DFT results

Q: What does r²SCAN+rVV10 give for IrRhRbSb$_{2}$ [#119]?
A: The maximum ρλ over the transport axes is 90.1 ×10⁻¹⁶ Ω m².

Q: What does HSE06 with spin–orbit coupling give for Al$_{0.375}$Ga$_{0.625}$P/Al$_{0.875}$Ga$_{0.125}$P (substrate: GaP(001))?
A: The CBO (second layer relative to the first layer) is -0.307 eV, the VBO (first layer relative to the second layer) is 0.294 eV, the calculated band gap E$_{g}$ of the first layer is 2.215 eV and the calculated band gap E$_{g}$ of the second layer is 2.203 eV.

Task: estimate the GW (G0W0@r²SCAN) result for Zn$_{2}$PbMg$_{3}$S$_{6}$ [#1] (using the Mg$_{3}$HgZn$_{2}$S$_{6}$ cell parameters).
Answer: calculated direct gap E$_{g}$,dir 3.276 eV

Task: estimate the r²SCAN+D3(BJ) result for potassium tellurate(IV) (K$_{2}$TeO$_{3}$) [#150].
Answer: cell volume per atom 19.7 A^3/atom
Experiment gives K2TeO3 (P-3) a volume of 20.11 Å³/atom (diffraction).

Q: What does r²SCAN give for the neutral N vacancy in TaHf$_{2}$N$_{3}$ [#139] (nitrogen chemical potential at its upper limit)?
A: The E$_{f}$ is 0.49 eV.

Q: What does r²SCAN give for Sn$_{2}$PtMg$_{8}$ [#71]?
A: The density of states at the Fermi energy is 0.28 per eV per atom.

Task: estimate the r²SCAN+rVV10 result for C$_{12}$H$_{8}$CoN$_{8}$ [#2].
Answer: net magnetic moment μ 0.00 μB per atom

Q: What does r²SCAN give for CrSrF$_{4}$ [#140] (without spin polarization)?
A: The lattice constant a is 5.650 Å, the c lattice constant is 10.87 Å, the crystallographic density D$_{x}$ is 4.126 g/cc and the mean nearest-neighbour (NN) spacing is 2.046 Å.
In experiments on CrSrF4 (I-4c2), the density is 4.07 g/cm³ (X-ray density, X-ray diffraction). In experiments on CrSrF4 (I4/mcm), a = 5.673, c = 10.92 Å (diffraction).